Simulation summary

compound & space group & system & method & result & measured \\
\hline
delafossite CuCoO2 & R-3m & - & GGA-PBEsol & lowest ω_opt(Γ) (< 0 if imaginary) 140.4 cm-1; isotropically averaged linear thermal expansion coefficient (TEC) at 300 K 5.854 ppm/K; linear thermal expansivity normal to the c-axis at 300 K 8.062 ppm/K; linear thermal expansion coefficient parallel to the c axis at 300 K 1.440 ppm/K; Grüneisen constant γ at 300 K 1.104; heat capacity at constant pressure (300 K) 72.40 J/(mol K) & - \\
barium trisulfide (BaS3) & #63 & - & r²SCAN & lowest ω_opt(Γ) (< 0 if imaginary) 61.33 cm-1; isotropically averaged linear thermal expansion coefficient (TEC) at 300 K 22.36 ppm/K; Grüneisen constant γ at 300 K 1.215; heat capacity at constant pressure (300 K) 93.28 J/(mol K); S at 298.15 K 143.72 J/(mol K) & - \\
CaCrO4 & I41/amd & - & PET-OMAD-S (machine-learned potential) & lowest ω_opt(Γ) (< 0 if imaginary) 56.46 cm-1; isotropically averaged linear thermal expansion coefficient (TEC) at 300 K 8.989 ppm/K; linear thermal expansivity normal to the c-axis at 300 K 5.065 ppm/K; linear thermal expansion coefficient parallel to the c axis at 300 K 16.84 ppm/K; Grüneisen constant γ at 300 K 0.874; heat capacity at constant pressure (300 K) 111.48 J/(mol K) & linear thermal expansion coefficient = 20.6 10⁻⁶/K (powder, along c, 298 to 848 K, variable-temperature X-ray diffraction) \\
ZrAlC2 & P4/mmm & - & r²SCAN & lowest ω_opt(Γ) (< 0 if imaginary) 150.7 cm-1; isotropically averaged linear thermal expansion coefficient (TEC) at 300 K 12.33 ppm/K; linear thermal expansivity normal to the c-axis at 300 K 12.91 ppm/K; linear thermal expansion coefficient parallel to the c axis at 300 K 11.17 ppm/K; Grüneisen constant γ at 300 K 2.523; heat capacity at constant pressure (300 K) 83.56 J/(mol K) & - \\
cubic BaF2 & Fm-3m & started as fluorite & PET-OMAD-S (machine-learned potential) & lowest ω_opt(Γ) (< 0 if imaginary) 174.6 cm-1; isotropically averaged linear thermal expansion coefficient (TEC) at 300 K 20.75 ppm/K; Grüneisen constant γ at 300 K 1.915; heat capacity at constant pressure (300 K) 72.57 J/(mol K); S at 298.15 K 98.94 J/(mol K) & Grüneisen parameter = 1.8 (298 K), heat capacity = 71.1 J/(mol K) (300.7 K), standard entropy = 96.4 J/(mol K) (298 K) \\
Mo6PtAl & Pm-3 & - & GGA-PBEsol & lowest ω_opt(Γ) (< 0 if imaginary) 125.7 cm-1; isotropically averaged linear thermal expansion coefficient (TEC) at 300 K 5.991 ppm/K; Grüneisen constant γ at 300 K 1.864; heat capacity at constant pressure (300 K) 189.04 J/(mol K); S at 298.15 K 232.00 J/(mol K) & - \\
PtAg & #187 & - & PET-OMAD-S (machine-learned potential) & lowest ω_opt(Γ) (< 0 if imaginary) 58.99 cm-1; isotropically averaged linear thermal expansion coefficient (TEC) at 300 K 11.53 ppm/K; linear thermal expansivity normal to the c-axis at 300 K 9.669 ppm/K; linear thermal expansion coefficient parallel to the c axis at 300 K 15.26 ppm/K; Grüneisen constant γ at 300 K 2.400; heat capacity at constant pressure (300 K) 49.58 J/(mol K) & - \\
stannite-type copper cadmium tin sulfide (Cu2CdSnS4) & - & - & r²SCAN & lowest ω_opt(Γ) (< 0 if imaginary) 59.32 cm-1; isotropically averaged linear thermal expansion coefficient (TEC) at 300 K 8.673 ppm/K; Grüneisen constant γ at 300 K 1.022; heat capacity at constant pressure (300 K) 185.12 J/(mol K); S at 298.15 K 271.84 J/(mol K) & - \\